Calculated properties

- rhombohedral ordered PbS0.5Se0.5 [No. 166]: PET-OMAD-S (machine-learned potential) lowest ω_opt(Γ) (< 0 if imaginary) 51.03 cm^-1, direction-averaged CLTE at 300 K 22.28 ppm/°C, CTE perpendicular to c at 300 K 18.88 ppm/°C, αc at 300 K 29.09 ppm/°C, thermodynamic Grüneisen parameter γth at 300 K 2.245, CP(T = 300 K) 51.10 J/(mol K)
- hexagonal TaAl [No. 194]: PET-OMAD-S (machine-learned potential) lowest ω_opt(Γ) (< 0 if imaginary) 81.07 cm^-1, direction-averaged CLTE at 300 K 7.461 ppm/°C, CTE perpendicular to c at 300 K 6.198 ppm/°C, αc at 300 K 9.988 ppm/°C, thermodynamic Grüneisen parameter γth at 300 K 1.543, CP(T = 300 K) 46.22 J/(mol K); vs observed: TaAl (phase not stated): linear thermal expansion coefficient = 11.43 10⁻⁶/K
- rhombohedral Sc2C [No. 166]: r²SCAN lowest ω_opt(Γ) (< 0 if imaginary) 205.6 cm^-1, direction-averaged CLTE at 300 K 6.689 ppm/°C, thermodynamic Grüneisen parameter γth at 300 K 0.862, CP(T = 300 K) 63.36 J/(mol K), absolute entropy at 298.15 K 61.80 J/(mol K)
- monoclinic HfPdSi [No. 12]: r²SCAN lowest ω_opt(Γ) (< 0 if imaginary) 109.6 cm^-1, direction-averaged CLTE at 300 K 8.485 ppm/°C, thermodynamic Grüneisen parameter γth at 300 K 1.940, CP(T = 300 K) 69.96 J/(mol K), absolute entropy at 298.15 K 94.02 J/(mol K)
- MgAg2GeS4 [P-42m]: r²SCAN lowest ω_opt(Γ) (< 0 if imaginary) 32.87 cm^-1, direction-averaged CLTE at 300 K 4.679 ppm/°C, thermodynamic Grüneisen parameter γth at 300 K 0.512, CP(T = 300 K) 181.44 J/(mol K), absolute entropy at 298.15 K 274.56 J/(mol K)
- WC-type RuB: GGA-PBEsol lowest ω_opt(Γ) (< 0 if imaginary) 554.0 cm^-1, direction-averaged CLTE at 300 K 4.871 ppm/°C, CTE perpendicular to c at 300 K 4.938 ppm/°C, αc at 300 K 4.738 ppm/°C, thermodynamic Grüneisen parameter γth at 300 K 1.567, CP(T = 300 K) 37.16 J/(mol K)
- rhombohedral ordered Ba0.5Ca0.5Se [No. 166]: r²SCAN lowest ω_opt(Γ) (< 0 if imaginary) 94.48 cm^-1, direction-averaged CLTE at 300 K 14.07 ppm/°C, CTE perpendicular to c at 300 K 14.36 ppm/°C, αc at 300 K 13.50 ppm/°C, thermodynamic Grüneisen parameter γth at 300 K 1.455, CP(T = 300 K) 49.26 J/(mol K)
- cubic Ti2MoPt [No. 225]: r²SCAN lowest ω_opt(Γ) (< 0 if imaginary) 185.3 cm^-1, direction-averaged CLTE at 300 K 6.928 ppm/°C, thermodynamic Grüneisen parameter γth at 300 K 1.728, CP(T = 300 K) 93.76 J/(mol K), absolute entropy at 298.15 K 114.28 J/(mol K)
- BaCuSb [P-6m2]: PET-OMAD-S (machine-learned potential) lowest ω_opt(Γ) (< 0 if imaginary) 86.46 cm^-1, direction-averaged CLTE at 300 K 19.40 ppm/°C, CTE perpendicular to c at 300 K 2.617 ppm/°C, αc at 300 K 52.97 ppm/°C, thermodynamic Grüneisen parameter γth at 300 K 1.829, CP(T = 300 K) 75.42 J/(mol K)
- tetragonal Al3BP4 [No. 115]: PET-OMAD-S (machine-learned potential) lowest ω_opt(Γ) (< 0 if imaginary) 106.0 cm^-1, direction-averaged CLTE at 300 K 3.471 ppm/°C, thermodynamic Grüneisen parameter γth at 300 K 0.546, CP(T = 300 K) 158.88 J/(mol K), absolute entropy at 298.15 K 154.08 J/(mol K)
- tetrarooseveltite (BiAsO4): PET-OMAD-S (machine-learned potential) lowest ω_opt(Γ) (< 0 if imaginary) 80.25 cm^-1, direction-averaged CLTE at 300 K 9.572 ppm/°C, thermodynamic Grüneisen parameter γth at 300 K 1.489, CP(T = 300 K) 117.42 J/(mol K), absolute entropy at 298.15 K 134.58 J/(mol K); vs observed: BiAsO4 (phase not stated): heat capacity = 121.12 J/(mol K) (298.15 K), standard entropy = 168.07 J/(mol K) (298.15 K)
- rhombohedral CaLaPTe [No. 160]: PET-OMAD-S (machine-learned potential) lowest ω_opt(Γ) (< 0 if imaginary) 91.42 cm^-1, direction-averaged CLTE at 300 K 13.28 ppm/°C, CTE perpendicular to c at 300 K 18.79 ppm/°C, αc at 300 K 2.263 ppm/°C, thermodynamic Grüneisen parameter γth at 300 K 1.614, CP(T = 300 K) 97.20 J/(mol K)
- monoclinic PbHfO3 [No. 11]: PET-OMAD-S (machine-learned potential) lowest ω_opt(Γ) (< 0 if imaginary) 55.21 cm^-1, direction-averaged CLTE at 300 K 9.062 ppm/°C, thermodynamic Grüneisen parameter γth at 300 K 0.922, CP(T = 300 K) 102.65 J/(mol K), absolute entropy at 298.15 K 124.30 J/(mol K)
- cubic Au3TaSe4 [No. 215]: GGA-PBEsol lowest ω_opt(Γ) (< 0 if imaginary) 32.21 cm^-1, CP(T = 300 K) 192.72 J/(mol K), absolute entropy at 298.15 K 348.96 J/(mol K), birefringence Δn (ne − no) 0.000
- CuGaSn [F-43m]: GGA-PBEsol lowest ω_opt(Γ) (< 0 if imaginary) 129.3 cm^-1, direction-averaged CLTE at 300 K 17.89 ppm/°C, thermodynamic Grüneisen parameter γth at 300 K 1.988, CP(T = 300 K) 75.48 J/(mol K), absolute entropy at 298.15 K 122.31 J/(mol K)
- trigonal GaAlAsN [No. 156]: r²SCAN lowest ω_opt(Γ) (< 0 if imaginary) 82.47 cm^-1, direction-averaged CLTE at 300 K 8.351 ppm/°C, CTE perpendicular to c at 300 K 11.51 ppm/°C, αc at 300 K 2.043 ppm/°C, thermodynamic Grüneisen parameter γth at 300 K 1.200, CP(T = 300 K) 83.84 J/(mol K)
- monoclinic BaMoO4 [No. 11]: GGA-PBEsol lowest ω_opt(Γ) (< 0 if imaginary) 46.98 cm^-1, average ε∞ 3.575, direction-averaged CLTE at 300 K 19.09 ppm/°C, thermodynamic Grüneisen parameter γth at 300 K 1.043, CP(T = 300 K) 118.92 J/(mol K), absolute entropy at 298.15 K 160.14 J/(mol K); vs observed: BaMoO4 (I41/a): linear thermal expansion coefficient = 8.53 10⁻⁶/K (powder, 298 to 1273 K, high-temperature X-ray diffraction), heat capacity = 118.4 J/(mol K) (298.15 K, low-temperature calorimetry), standard entropy = 144.3 J/(mol K) (298 K)
- trigonal AuPt2 [No. 164]: r²SCAN lowest ω_opt(Γ) (< 0 if imaginary) 54.92 cm^-1, direction-averaged CLTE at 300 K 11.15 ppm/°C, CTE perpendicular to c at 300 K 8.075 ppm/°C, αc at 300 K 17.31 ppm/°C, thermodynamic Grüneisen parameter γth at 300 K 2.935, CP(T = 300 K) 77.40 J/(mol K)
- tetragonal HgAg2SiS4 [No. 121]: r²SCAN lowest ω_opt(Γ) (< 0 if imaginary) 21.84 cm^-1, direction-averaged CLTE at 300 K 4.366 ppm/°C, thermodynamic Grüneisen parameter γth at 300 K 0.496, CP(T = 300 K) 180.00 J/(mol K), absolute entropy at 298.15 K 298.88 J/(mol K)
- orthorhombic AgTlTe [No. 62]: PET-OMAD-S (machine-learned potential) lowest ω_opt(Γ) (< 0 if imaginary) 23.35 cm^-1, direction-averaged CLTE at 300 K 15.66 ppm/°C, thermodynamic Grüneisen parameter γth at 300 K 1.317, CP(T = 300 K) 75.33 J/(mol K), absolute entropy at 298.15 K 172.20 J/(mol K); vs observed: standard entropy = 178.7 J/(mol K) (298 K, EMF)
- rhombohedral Sr2CuO2Cl [No. 166]: PET-OMAD-S (machine-learned potential) lowest ω_opt(Γ) (< 0 if imaginary) 58.84 cm^-1, direction-averaged CLTE at 300 K 12.15 ppm/°C, thermodynamic Grüneisen parameter γth at 300 K 1.118, CP(T = 300 K) 133.14 J/(mol K), absolute entropy at 298.15 K 183.36 J/(mol K)
- cubic MgAu2Al [No. 225]: GGA-PBEsol lowest ω_opt(Γ) (< 0 if imaginary) 70.39 cm^-1, direction-averaged CLTE at 300 K 20.52 ppm/°C, thermodynamic Grüneisen parameter γth at 300 K 2.989, CP(T = 300 K) 100.48 J/(mol K), absolute entropy at 298.15 K 168.88 J/(mol K)
- orthorhombic RuAl2 [No. 63]: r²SCAN lowest ω_opt(Γ) (< 0 if imaginary) 124.0 cm^-1, direction-averaged CLTE at 300 K 8.753 ppm/°C, thermodynamic Grüneisen parameter γth at 300 K 1.802, CP(T = 300 K) 66.45 J/(mol K), absolute entropy at 298.15 K 69.21 J/(mol K); vs observed: RuAl2 (orthorhombic TiSi2 type, Fddd): heat capacity = 62.01 J/(mol K) (ceramic, 300 K, laser flash)
- monoclinic NbAsP [No. 12]: r²SCAN lowest ω_opt(Γ) (< 0 if imaginary) 145.1 cm^-1, direction-averaged CLTE at 300 K 6.459 ppm/°C, thermodynamic Grüneisen parameter γth at 300 K 1.295, CP(T = 300 K) 67.44 J/(mol K), absolute entropy at 298.15 K 74.64 J/(mol K)
- orthorhombic ordered Ga0.4Al0.6As [No. 44]: GGA-PBEsol lowest ω_opt(Γ) (< 0 if imaginary) 67.47 cm^-1, direction-averaged CLTE at 300 K 4.229 ppm/°C, thermodynamic Grüneisen parameter γth at 300 K 0.551, CP(T = 300 K) 45.16 J/(mol K), absolute entropy at 298.15 K 60.40 J/(mol K)
- tetragonal ZrPd2Si2 [No. 139]: PET-OMAD-S (machine-learned potential) lowest ω_opt(Γ) (< 0 if imaginary) 105.9 cm^-1, direction-averaged CLTE at 300 K 9.799 ppm/°C, thermodynamic Grüneisen parameter γth at 300 K 2.031, CP(T = 300 K) 113.85 J/(mol K), absolute entropy at 298.15 K 146.10 J/(mol K)
- cubic VWTiRu [No. 216]: GGA-PBEsol lowest ω_opt(Γ) (< 0 if imaginary) 197.8 cm^-1, direction-averaged CLTE at 300 K 6.666 ppm/°C, thermodynamic Grüneisen parameter γth at 300 K 1.803, CP(T = 300 K) 94.08 J/(mol K), absolute entropy at 298.15 K 112.60 J/(mol K)
- cubic FeCoAl2 [No. 225], at 5 GPa: PET-OMAD-S (machine-learned potential) lowest ω_opt(Γ) (< 0 if imaginary) 258.7 cm^-1, direction-averaged CLTE at 300 K 8.633 ppm/°C, thermodynamic Grüneisen parameter γth at 300 K 1.676, CP(T = 300 K) 85.60 J/(mol K), absolute entropy at 298.15 K 80.56 J/(mol K)
- GaAl2P3 [C222]: PET-OMAD-S (machine-learned potential) lowest ω_opt(Γ) (< 0 if imaginary) 98.40 cm^-1, direction-averaged CLTE at 300 K 3.386 ppm/°C, thermodynamic Grüneisen parameter γth at 300 K 0.480, CP(T = 300 K) 126.96 J/(mol K), absolute entropy at 298.15 K 139.92 J/(mol K)
- δ′-NbN [No. 194], at 2.5 GPa: r²SCAN lowest ω_opt(Γ) (< 0 if imaginary) 177.0 cm^-1, direction-averaged CLTE at 300 K 4.575 ppm/°C, CTE perpendicular to c at 300 K 5.757 ppm/°C, αc at 300 K 2.212 ppm/°C, thermodynamic Grüneisen parameter γth at 300 K 1.637, CP(T = 300 K) 37.10 J/(mol K); vs observed: NbN (cubic, Fm-3m) at ambient pressure: linear thermal expansion coefficient = 10.1 10⁻⁶/K (293 to 1273 K); NbN (phase not stated) at ambient pressure: linear thermal expansion coefficient = 10.1 10⁻⁶/K (293 to 543 K), heat capacity = 38.99 J/(mol K) (298.15 K)
- L12 YAl3 [No. 221]: PET-OMAD-S (machine-learned potential) lowest ω_opt(Γ) (< 0 if imaginary) 157.9 cm^-1, direction-averaged CLTE at 300 K 11.28 ppm/°C, thermodynamic Grüneisen parameter γth at 300 K 1.338, CP(T = 300 K) 92.64 J/(mol K), absolute entropy at 298.15 K 109.64 J/(mol K)
- cubic Ca3AlO [No. 221]: GGA-PBEsol lowest ω_opt(Γ) (< 0 if imaginary) 147.3 cm^-1, direction-averaged CLTE at 300 K 15.14 ppm/°C, thermodynamic Grüneisen parameter γth at 300 K 1.403, CP(T = 300 K) 119.40 J/(mol K), absolute entropy at 298.15 K 148.15 J/(mol K)